Calculated properties

Within r²SCAN, full-Heusler Fe2NbGa (Fm-3m) (no spin) is found to have a ρ of 9.01 g cm⁻³ and an atomization energy per atom of 4.75 eV atom⁻¹. Within PBE, FeNiP4 (P21) is found to have a ρ of 4.94 g cm⁻³, an E_hull (compound itself excluded from the hull) of 20 meV atom⁻¹ and an atomization energy per atom of 4.40 eV atom⁻¹. Within HSE06, orthorhombic CuC₆N₄H₈ (Fdd2) is found to have a calculated band-gap energy of 4.20 eV. Within r²SCAN, Fe2SeS3 (P21) is found to have a ρ of 5.73 g cm⁻³, an E_hull (compound itself excluded from the hull) of 42 meV atom⁻¹ and an atomization energy per atom of 3.88 eV atom⁻¹. orthorhombic YRhSi (Pnma) was studied in r²SCAN+rVV10, where its ΔHf equals -1.12 eV atom⁻¹. tetragonal YRhPtSnSi (P4/nmm) was studied in r²SCAN, where its E_hull (compound itself excluded from the hull) equals 4 meV atom⁻¹ and its electronic density of states at the Fermi level N(EF) equals 0.35 per eV per atom. trigonal Pt₂Al₃ (P3̄m1) (+3% biaxial strain in (0001), no Poisson relaxation) was studied in PW91, where its density of states within about 0.2 eV of the Fermi energy equals 0.192 states/eV per atom, its E_strained − E_unstrained equals 28.95 meV atom⁻¹ and its average of the two in-plane principal stresses (tension taken as positive) equals 8.844 GPa. Within HSE06 with spin-orbit coupling, tetragonal TlPb₂BiO₄ (P4mm) is found to have a fraction of the CBM spin texture along a single axis (HSE06) of 50 %, a CB-edge spin splitting Δc from HSE06 of 137 meV, a HSE06 band-gap energy (SOC included) of 1.54 eV, a VB-edge spin splitting Δv from HSE06 of 20 meV, a HSE06 Rashba coefficient αR at the CBM of 1.11 eV Å and an overall uniaxial spin fraction at the conduction band minimum in HSE06 of 50 %. Within PET-OMAD-S+D3(BJ) (machine-learned potential), a 2D sheet of hexagonal indium monosulfide (P6₃/mmc) (2-layer slab) is found to have an energy of cleavage of 0.48 J/m^2. B2 IrAl (Pm-3m) was studied in PBE, where its net spin moment equals 0.00 μ_B/atom. InAl2GaO6 (Cm) was studied in LDA, where its calculated band-gap energy equals 2.54 eV. Within r²SCAN, rhombohedral Tl₂CdAs₂Te₅ (R3m) is found to have a cell volume per atom of 31.9 Å^3/atom. Within r²SCAN+rVV10, monoclinic LiAl(CN₂)₂ (C2/m) (remark: without LO-TO splitting) is found to have a highest-frequency Γ mode without LO–TO splitting of 2176 cm^-1. Within PBEsol, tetragonal Ga₂AlP₃ (I4̄m2) is found to have a ρ of 3.550 g cm⁻³, an avg. NN distance rNN of 2.358 Å, a lattice constant a of 3.856 Å, a c of 16.32 Å and a ⟨d⟩ from the P site to its 4 NNs of 2.359 Å. KNa(BH4)2 (R-3m) was studied in the Bethe-Salpeter equation (on r²SCAN's bands), where its S1 exciton binding energy (BSE) equals 1.496 eV, its splitting between the lowest singlet and the lowest bright exciton equals 425 meV, its total oscillator strength f_tot of the first bright exciton equals 21.60 per nm³ and its first bright exciton's oscillator strength in its most strongly absorbed polarisation equals 32.4 per nm³. hexagonal Sr₂Ca₂Al₅ (P6₃/mmc) was studied in r²SCAN, where its net spin moment equals 0.00 μ_B/atom. Within r²SCAN, rhombohedral UB₂C (R3̄m) is found to have an energy released on reaction with ice of 2.45 eV per molecule. orthorhombic AlSiF₇ (Imma) (temperature: 300) was studied in r²SCAN, where its phonon thermal conductivity κph in the direction where it is highest, from the Boltzmann equation with r2SCAN at 300 K equals 6.52 W/(m K), its smallest principal value of the lattice thermal conductivity tensor at 300 K calculated with the r²SCAN functional equals 2.28 W/(m K), its maximum-to-minimum directional phonon thermal conductivity ratio at 300 K from the r²SCAN functional equals 2.9, its Tr(κL)/3 of the isotopically pure material at 300 K (BTE, r2SCAN functional) equals 4.63 W/(m K), its mode-averaged phonon linewidth normalized by frequency at 300 K with the r2SCAN meta-GGA equals 1.8 % and its off-diagonal fraction κOD/κL at 300 K (BTE, r2SCAN) equals 12 %. Within PBE, tetragonal Ag₂SrSiS₄ (I4̄2m) is found to have a calculated minimum direct band gap of 1.51 eV. Within PBEsol, LuZnSn (F-43m) is found to have a calculated band-gap energy of 0.00 eV. rhombohedral MgWP₂ (R3̄m) was studied in HSE06, where its calculated band-gap energy equals 0.33 eV. Within PET-OMAD-S (machine-learned potential), monoclinic LiCuO₂ (C2/m) is found to have a lattice thermal conductivity at 300 K, averaged over x, y and z of 13.45 W/(m K) and a mean phonon thermal conductivity κph at 300 K, excluding phonon-isotope scattering of 13.60 W/(m K). rock-salt potassium bromide (at p = 1.5 GPa) was studied in PBE (remark: without LO-TO splitting), where its highest-frequency Γ mode without LO–TO splitting equals 124 cm^-1. In experiments on KBr (Fm-3m), the highest zone-centre phonon is 115 cm⁻¹ (film, far-infrared transmission). Within HSE06, trigonal YGaWO₆ (P312) is found to have a calculated minimum direct band gap of 4.47 eV.